Simulation summary

Crystal	Symmetry	measured	Functional	Frequency of the lowest Γ-point optical mode [cm⁻¹]	Frequency of the highest optical mode at q = 0 neglecting LO–TO splitting [cm⁻¹]
rhombohedral Bi2Se3	R-3m	highest zone-centre phonon 174 cm⁻¹ (rhombohedral, Raman spectroscopy)	lattice dynamics at Γ (perturbation theory in HSE06+D3, with r2SCAN's k-mesh correction)	44	192